Computed values

* Cs2CdH2Br6 in C2/m: r2SCAN+rVV10 principal component of the electric field gradient at the cesium site 2.77 ×10²¹ V/m², EFG asymmetry parameter η at the Cs site 0.54, absolute value of eQV_zz/h at the cesium nucleus 0.230 MHz, highest Cs NQR frequency 0.048 MHz, principal component of the electric field gradient at the cadmium site 13.3 ×10²¹ V/m², EFG asymmetry parameter η at the Cd site 0.04
* triclinic C4H8CoO7 in P-1, #2: r2SCAN+U+rVV10 E_VBM − E_VBM(opposite spin) 0.15 eV, spin splitting between the conduction band edges 0.09 eV
* La2PtCuSn4 in Amm2, (001) surface, ending in half a plane of Sn over La: DFT-r2SCAN workfunction 4.1 eV
* monoclinic Ca2O6RhRu in P2_1/c, #14: DFT-r2SCAN per-atom electron population of the occupied Rh(4d) states 7.2, centroid of the occupied Rh 4d PDOS (E_VBM = 0) -2.75 eV, per-atom electron population of the occupied Ru(4d) states 5.7, centroid of the occupied Ru 4d PDOS (E_VBM = 0) -4.50 eV, per-atom electron population of the occupied O(2p) states 5.0, centroid of the occupied O 2p PDOS (E_VBM = 0) -3.69 eV
* orthorhombic LaN2OTa in Fmm2, #42: MACE-MPA-0 (machine-learned potential) mean atomic volume 13 Å³/atom
* monoclinic Co5Mn3O16 in Cm, #8: r2SCAN+U shear elastic modulus 87.9 GPa, Young modulus 222 GPa, lateral contraction ratio ν 0.26, density ρ 5.15 g cm⁻³, bulk modulus 154 GPa, Ranganathan–Ostoja-Starzewski anisotropy index 0.13
* TiSi2 on GaP(110): DFT-r2SCAN energy per unit interface area 1.38 J/m²
* monoclinic Ga2Te3 in Cc, #9, at 300 K: r2SCAN+rVV10 κL along a in a single 100 nm grain 2.1 W/m-K, grain-interior phonon thermal conductivity parallel to b at 100 nm grain size 1.5 W/m-K, grain-interior phonon thermal conductivity parallel to c at 100 nm grain size 2.3 W/m-K
* CaMnTi(PO4)3 in Cc: r2SCAN+U per-atom electron population of the occupied O(2p) states 5.1, centroid of the occupied O 2p PDOS (E_VBM = 0) -3.99 eV
* monoclinic Ba3In2O16P4(100) in P2_1/c, #14, top layer O (out of PO), then O, P (out of PO) and O: DFT-r2SCAN E_surf 1.0 J/m²
* zircon-type O4PTm: rev-vdW-DF2 rigidity modulus μ of the isotropic aggregate 71.7 GPa, orientation-averaged Young's modulus 187 GPa, isotropic Poisson's ratio 0.302, C11 299 GPa, C12 32.5 GPa, C13 101 GPa; vs experimental value: Young's modulus = 162 GPa (polycrystal, 98% dense), Poisson's ratio = 0.303 (polycrystal, 98% dense)
* Hf2CoAs2 in P63/mmc: DFT-r2SCAN ratio of absorption cross-section to particle volume for a small sphere suspended in water at wavelengths of 400 to 700 nm 13 μm²/μm³, ratio of absorption cross-section to particle volume for a small sphere suspended in water at wavelengths of 700 to 1350 nm 3.6 μm²/μm³
* monoclinic CrMnO6Y2 in P2_1/c, #14: r2SCAN+U and HSE06 highest longitudinal-optic (LO) polar mode frequency 738 cm^-1
* interface between ruthenium aluminide (110) and iridium oxide (110) (rutile type): r2SCAN+rVV10 (remark: this method failed its lab check) work of interfacial separation per unit area 2.94 J/m², min(W_sep, 2γ_metal) 2.94 J/m², equilibrium contact angle 85 deg
* cubic AlAsNi in F-43m, #216: PET-OMat-S (machine-learned potential) formation enthalpy -0.4 eV/atom
* MgPd4Au in Cmmm: DFT-r2SCAN interband contribution to ε2 at 3 eV 9.9, interband contribution to ε2 at 5 eV 5.0
* beta-Al12Mg17: DFT-r2SCAN interband contribution to ε2 at 0.5 eV 193, interband contribution to ε2 at 0.75 eV 97, interband contribution to ε2 at 1 eV 89, interband contribution to ε2 at 1.25 eV 76, interband contribution to ε2 at 1.5 eV 59, interband contribution to ε2 at 2 eV 25
* scheelite SrWO4 in I41/a, -3% uniaxial strain along [110]: DFT-HSE06 unit-cell parameter c 12.10 Å, density ρ 6.310 g cm⁻³, average nearest-neighbor distance 1.912 Å, min. O–1NN distance 1.780 Å, maximum distance from O to its first-shell neighbors 1.787 Å, strain averaged over the two transverse directions 0.906 %; vs experimental value: unstrained SrWO4 (scheelite type, I41/a): a = 5.4, c = 11.91 Å; unstrained SrWO4 (tetragonal, I41/a): density = 6.372 g/cm³ (X-ray)
* Mg4Ag5Ga2 in C2/m: DFT-r2SCAN maximum ρλ over the transport axes 14.8 ×10⁻¹⁶ Ω m²
* Ho2OSeF2 in P63/m: DFT-r2SCAN square root of the per-axis mean-square displacement (MSD) of Ho at 298 K 0.067 Å, square root of the per-axis mean-square displacement (MSD) of O at 298 K 0.073 Å, square root of the per-axis mean-square displacement (MSD) of Se at 298 K 0.076 Å, square root of the per-axis mean-square displacement (MSD) of F at 298 K 0.087 Å
* tetragonal GaLaNb in P4/nmm, #129: DFT-r2SCAN ratio of absorption cross-section to particle volume for a small sphere suspended in water at wavelengths of 400 to 700 nm 13 μm²/μm³, ratio of absorption cross-section to particle volume for a small sphere suspended in water at wavelengths of 700 to 1350 nm 5.1 μm²/μm³
* monoclinic MoO6ScSr2 in P2_1/c, #14: DFT-r2SCAN formation enthalpy -3.1 eV/atom
* Fr4IBr3 in Cmmm: r2SCAN+rVV10 shifted to the HSE06 gap refractive index extrapolated to infinite wavelength 1.67, ε_inf 2.80, RI at 589 nm 1.70, birefringence in the long-wavelength limit 0.001, birefringence at a wavelength of 589 nm 0.001, Abbe number Vd 33
* orthorhombic NbSe2 in Fmm2, #42: DFT (LDA) mean atomic volume 21 Å³/atom; vs experimental value: NbSe2 (P-6m2): volume = 21.56 Å³/atom (diffraction)
* CdI2-type VCl2 in P-3m1: r2SCAN+U+rVV10 square root of the per-axis mean-square displacement (MSD) of V at 298 K 0.103 Å, square root of the per-axis mean-square displacement (MSD) of Cl at 298 K 0.109 Å
* orthorhombic Ga2RhZr in Cmcm, #63: DFT-r2SCAN (remark: metallic, and in good metals electrons carry most of the heat) B/G 2.37, longitudinal sound velocity vL 5.31 km/s, transverse speed of sound 2.76 km/s, Debye sound velocity vD 3.09 km/s, T_Debye 362 K, minimum lattice thermal conductivity κ_min 0.93 W/m-K
* K2Mn3F8 in C2/m: r2SCAN+U E_VBM − E_VBM(opposite spin) 3.31 eV, spin splitting between the conduction band edges 0.59 eV
* monoclinic CrNO9RbU in P2_1/c, #14: DFT-r2SCAN mean atomic volume 17 Å³/atom
* C8H8CaO8 in P-1, electrons: HSE06 + spin-orbit coupling Seebeck coefficient (1e+18 cm⁻³ doping, 900 K) -716 uV/K, Seebeck coefficient (1e+19 cm⁻³ doping, 900 K) -518 uV/K, Seebeck coefficient (1e+20 cm⁻³ doping, 900 K) -321 uV/K, Seebeck coefficient (1e+21 cm⁻³ doping, 900 K) -136 uV/K
* SrPtSn2Ge in I4mm: HLE17 D(E) averaged from about 0.4 eV below to about 0.4 eV above EF 0.324 states/eV per atom
* orthorhombic Cs2Mn3Te4 in Ibam, #72: r2SCAN+rVV10 c-axis hole effective mass 2.6 m_e, hole eff. mass (a direction) 2.9 m_e, effective hole mass parallel to b 3.2 m_e
* monoclinic Ce4CNH2 in P2/m, #10: DFT-r2SCAN average Bader charge of Ce 1.30 e, average Bader charge of C -1.95 e, average Bader charge of N -1.78 e, average Bader charge of H -0.75 e